| Compound | Space group | Case | experimental value | Theory | Remark | Result |
|---|---|---|---|---|---|---|
| FeSO4 (ferrous sulfate) | Pmn21 | (100) face, 5.9 Å thick | - | GGA-PBEsol | not the ground state; doubtful: the gap is so narrow that the bands may be crossed or inverted | calculated band gap 0.10 eV |
| LiCu2Si | Fm-3m | - | - | r2SCAN, from the Fermi surface | - | mean plasma frequency 7.78 eV |
| Li2CuPdO4 | P2/m | - | - | HSE | - | calculated least direct gap 2.42 eV |
| zinc-blende InP | F-43m | O on P's site next to a vacancy of In | - | HSE | O_P–v_In(+2) can rearrange into a lower defect; O_P–v_In can rearrange into a lower defect; the host may rearrange around O_P–v_In(+2); v_In(0) can rearrange into a lower defect; the host may rearrange around v_In(0); v_In can rearrange into a lower defect | binding energy (positive if they attract) (O_P(+1) + v_In(0) + h⁺ → O_P–v_In(+2)) 1.30 eV |
| LaY2Ni4Al2 | C2/m | - | - | r²SCAN | - | field gradient Vzz (La) -9.45 ×10²¹ V/m²; field gradient's asymmetry (La) 0.30; quadrupole coupling size (La) 47.1 MHz; highest NQR line (La) 10.0 MHz; field gradient Vzz (Y) 4.76 ×10²¹ V/m²; field gradient's asymmetry (Y) 0.69 |
| Y2Ag3SbSe6 | C2/m | - | - | r²SCAN | - | formation energy -1.00 eV/atom |
| amorphous As29Ge7Te64 | - | - | - | a learned potential | - | density 5.382 g/cm³; number density 29.880 atoms/nm³; mean coordination 2.589 |
| Sc2Bi2Sb2Te9 | - | neutral Te vacancy (site 3 of 9) in a sheet, periodic cell with 30 atoms | - | HSEsol | doubtful | electron affinity 4.73 eV |
| Rb6AlP3 | P21/m | - | - | r2SCAN+rVV10 shifted to the HSE06 gap | - | refractive index at 589 nm (along b) 2.59; refractive index at 589 nm (at 4° from c) 2.90; refractive index at 589 nm (nearly perpendicular to the bc plane) 3.15 |
| Hf3Pd4Bi2Sb2 | I-42m | 600 K | - | r²SCAN | - | cubic forces at classical thermal displacements percent of harmonic 22; four phonon percent of heat carrying phonons scattering 6; tunnelling percent of conductivity 5 |
| CuScSe2 | C2/m | - | - | r²SCAN | - | rms displacement at 298 K (Cu, a) 0.111 Å; rms displacement at 298 K (Cu, b) 0.116 Å; rms displacement at 298 K (Cu, c) 0.119 Å; rms displacement at 298 K (Sc, a) 0.098 Å; rms displacement at 298 K (Sc, b) 0.090 Å; rms displacement at 298 K (Sc, c) 0.094 Å |
| TiP2O6F2 | P-3m1 | ultrathin sheet, 3L | - | rVV10 | - | surface electron affinity 5.68 eV |
| Fe2VCSn | P4/mmm | - | - | GGA-PBEsol | not the ground state | calculated band gap 0.00 eV |
| Ta4Nb2Fe7 | R-3m | - | - | r²SCAN | - | volume 14.4 Å³/atom |
| InAl4N2P3 | R3m | - | - | HSE | - | volume 17.2 Å³/atom |
| K2Cr2HAsO10 | P3221 | - | K2Cr2HAsO10 (P32): volume 15.62 Å³/atom (294 K, diffraction) | r²SCAN | - | volume 15.2 Å³/atom |
| MgAg2ZrSe4 | I-42m | - | - | r²SCAN | - | mean electron effective mass 1.01 m_e |
| Ca2Rh5AlSi2 | P4/mbm | - | - | r²SCAN | - | plasma frequency 2.91 eV; rms Fermi velocity 4.63 ×10⁵ m/s; resistivity times mean free path 28.5 ×10⁻¹⁶ Ω m²; lowest plasma frequency 2.60 eV; highest plasma frequency 3.44 eV; resistivity times mean free path along best axis 18.6 ×10⁻¹⁶ Ω m² |
| NbCoIrAl | F-43m | - | - | r²SCAN | - | net magnetic moment 0.50 μB/atom |
| C26H38N4O8P2 | P-1 | - | - | r2SCAN+rVV10 | - | nearest neighbours (H–O) 0.97 Å; nearest neighbours (H–N) 1.05 Å; nearest neighbours (C–H) 1.08 Å; nearest neighbours (C–N) 1.34 Å; nearest neighbours (C–C) 1.37 Å; nearest neighbours (P–O) 1.51 Å |
| chalcopyrite silver aluminum selenide | - | - | a = 5.96, c = 10.76 Å (chalcopyrite, 298 K) | r²SCAN | - | lattice constant a 6.000 Å; lattice constant c 10.939 Å |
| BaNiPaS3 | Cmcm | - | - | r²SCAN | - | net magnetic moment 0.00 μB/atom |
| MnRhPt2 | Cmmm | - | - | r²SCAN | - | mean Bader charge (Mn) 1.00 e; mean Bader charge (Rh) 0.05 e; mean Bader charge (Pt) -0.53 e |
| AgCuGa2Te2Se2 | C2 | - | - | r2SCAN with spin–orbit coupling | The undoped crystal's own electrons and holes change the coefficient by 10 μV/K or more up to 10¹⁸ per cm³ at 600 K and up to 10¹⁹ at 900 K, and the second set's often at heavier doping and lower temperature too. Those values, of which some even have their sign reversed, hang on the gap, and on giving electrons and holes the same relaxation time. r2SCAN usually makes a gap too narrow. HSE06 gives these bands a gap of 1.07 eV | undoped Seebeck coefficient (third, 300 K) -695 μV/K; undoped Seebeck coefficient (third, 600 K) -341 μV/K; undoped Seebeck coefficient (third, 900 K) -233 μV/K |
| La2FeZnO6 | R-3 | neutral O vacancy, 40-atom cell, chemical potentials of the pure elements | - | GGA-PBEsol | doubtful | formation energy 3.65 eV |
| bixbyite In2O3 | Ia-3 | Ga on In's site next to Ga on In's site | - | HSE | - | transition level above valence band (+1/0) 0.57 eV; transition level below conduction band (+1/0) 2.04 eV |
| CaSn4Te5 | I4/mmm | - | - | r2SCAN+rVV10 | - | formation energy -0.60 eV/atom |
| Hf2ZnN | P63/mmc | at 1.5 GPa | - | HSE | - | density of states within about 0.2 eV of the Fermi level 0.266 states/eV per atom |
| C5H5NO5S | P212121 | - | - | r2SCAN+rVV10 | - | electrons per atom (filled shells, C 2p) 2.5; band centre from the valence band top (filled shells, C 2p) -5.23 eV; electrons per atom (filled shells, H 1s) 0.7; band centre from the valence band top (filled shells, H 1s) -5.40 eV; electrons per atom (filled shells, O 2p) 4.6; band centre from the valence band top (filled shells, O 2p) -3.38 eV |
| TlIO3 (thallium(I) iodate) | R3m | neutral I vacancy, periodic cell with 45 atoms | - | r²SCAN | - | net spin moment of the cell 1 μB; largest spin moment on one atom 0.336 μB |
| amorphous Sb0.19Se0.47S0.34 | - | - | - | r2SCAN+rVV10 | a learned potential made the glass | density 4.07 g/cm³ |
| SrCuScS3 | Cmcm | - | - | r²SCAN | - | formation energy -1.86 eV/atom |